Simulation summary

r²SCAN gives Ti5Si2P (I4/mcm) an ε′(633 nm) of 3.9 and an imaginary part of the relative permittivity at 633 nm of 17. r2SCAN+U gives Fe3 O12 P3 Sr1 (Imma) a root-mean-square displacement of Sr along one axis at 0 K of 0.043 Å, a root-mean-square displacement of Fe along one axis at 0 K of 0.041 Å, a root-mean-square displacement of P along one axis at 0 K of 0.039 Å and a root-mean-square displacement of O along one axis at 0 K of 0.056 Å. r2SCAN+rVV10 gives P42/mnm TaO2(110) on Fm-3m MgS(100) a minimum interfacial distance of 1.97 Å and an interface dipole potential step ΔV of 1.11 eV. GGA-PBEsol predicts that a Cu1 Pt1 W1(100) slab (P4/nmm) (6.9 Å film) has an electronic density of states near the Fermi level (within about 0.2 eV) of 0.664 states/eV per atom. r²SCAN predicts that Au17 La2 (R-3m) has a shortest Au–Au distance of 2.73 Å and a NN La–Au separation of 3.32 Å. r²SCAN predicts that Li3Sc2PuSe6 (C2/m) has a 3d-projected electron count per Sc site in the occupied bands of 1.6, a 6d-projected electron count per Pu site in the occupied bands of 2.2, a 5f-projected electron count per Pu site in the occupied bands of 5.3, a mean energy of the filled plutonium 5f states measured from the valence band edge of -0.55 eV, a 4p-projected electron count per Se site in the occupied bands of 4.8 and a mean energy of the filled selenium 4p states measured from the valence band edge of -2.63 eV. r²SCAN predicts that Ge6 Ni4 Sc5 (Immm) has a free-carrier plasma frequency of 1.95 eV, an rms electron group velocity at EF of 2.81 ×10⁵ m/s, a ρ·λ of 41.3 ×10⁻¹⁶ Ω m², an ωp,min of 1.46 eV, a Drude plasma energy (maximum over directions) of 2.60 eV and a figure of merit ρλ along the optimal transport axis of 26.6 ×10⁻¹⁶ Ω m². r2SCAN+rVV10 gives Ag1 Al1 Cd2 Se4 (I-42m) an atomic volume of 26 Å^3/atom. HSE gives Eu3 N1 Sb1 (Pm-3m) a computed Eg (one spin channel) of 1.21 eV. Experimentally, CoPt (P4/mmm) has a volume of 13.34 Å³/atom (diffraction). GGA-PBEsol gives CoPt (Pnma) an atomic volume of 13 Å^3/atom. r2SCAN+rVV10 with HSE06 band edges predicts that a Co_As center in As1 Sb1 Se2 Te1 (R3m) (in the growth that favours it most) has a defect formation energy ΔHD,q (q = 0, EF = EV) of 1.18 eV and a defect formation energy ΔHD,q (q = -1, EF = EV) of 1.36 eV. r²SCAN gives Ni1 Sn2 Y1 (Pnma) a 5p-projected electron count per Sn site in the occupied bands of 2.8 and a tin 5p band centre (filled states only, Fermi level at zero) of -2.90 eV. HSE gives the (100) surface of Ba2CaIrO6 (Fm-3m) (ending in O over 2 Ba, from the bulk band edges) a surface ionization energy of 4.9 eV. PBEsol ΔSCF, scaled to measurement gives La2 O5 Si1 (P2_1/c) an estimated E_abs (Ce³⁺, lowest 4f→5d) of 3.54 eV. Boltzmann equation in r2SCAN predicts that In1 S6 Sc3 (R3) has a direction-averaged lattice contribution to the thermal conductivity at 300 K from Boltzmann transport theory at the r2SCAN level of 2.87 W m⁻¹ K⁻¹, a lowest principal lattice thermal conductivity at 300 K from the phonon Boltzmann equation with r2SCAN force constants of 2.74 W m⁻¹ K⁻¹, a max-to-min anisotropy ratio of the phonon thermal conductivity at 300 K from r²SCAN BTE calculations of 1.14, a mean relative spectral width of the phonon modes at 300 K from Boltzmann transport theory at the r²SCAN level of 2.33 % and a r2SCAN BTE coherent share of κ_lat at 300 K of 10.09 %. r2SCAN+rVV10 gives a-Si0.7Al0.3O1.105N0.497 (remark: a learned potential made the glass; this method failed its lab check; its conductivities tend to be low) a harmonic (Allen-Feldman) thermal conductivity at 100 K of 0.484 W m⁻¹ K⁻¹, a harmonic (Allen-Feldman) thermal conductivity at 150 K of 0.736 W m⁻¹ K⁻¹, a harmonic (Allen-Feldman) thermal conductivity at 200 K of 0.923 W m⁻¹ K⁻¹, a harmonic (Allen-Feldman) thermal conductivity at 250 K of 1.06 W m⁻¹ K⁻¹, a harmonic (Allen-Feldman) thermal conductivity at 400 K of 1.30 W m⁻¹ K⁻¹ and a harmonic (Allen-Feldman) thermal conductivity at 500 K of 1.39 W m⁻¹ K⁻¹. r²SCAN predicts that Cu2 La3 Rh2 Si4 (Immm) has an atomic volume of 19 Å^3/atom. r²SCAN gives B3 Ga1 P2 Sb2 (Cmm2) a K0 of 106 GPa. r2SCAN+rVV10 predicts that B3 K1 Li1 Si1 (R-3m) has an atomic volume of 16 Å^3/atom. r2SCAN+U predicts that the (100) surface of Tl2Mn3F8 (C2/m) has a γ_surf of 0.1 J m-2. HSE gives half-Heusler ZrRhSb an atomic volume of 20 Å^3/atom. r2SCAN+rVV10 gives AgHg2AlTe4 (I-42m) a phonon free energy at 50 K of 18 meV/atom, a phonon free energy at 100 K of 9 meV/atom, a phonon free energy at 200 K of -24 meV/atom, a phonon free energy at 298 K of -68 meV/atom, a phonon free energy at 600 K of -248 meV/atom and a phonon free energy at 1000 K of -546 meV/atom. vdW-DF-cx gives Br2 Cd1 F1 Tl1 (P2_1/m) (remark: doubtful) a directionally averaged hole effective mass (harmonic mean) of 1.418 m_0. r2SCAN+rVV10 predicts that Cu1 In2 Se4 (I-4) has a K0 of 39 GPa.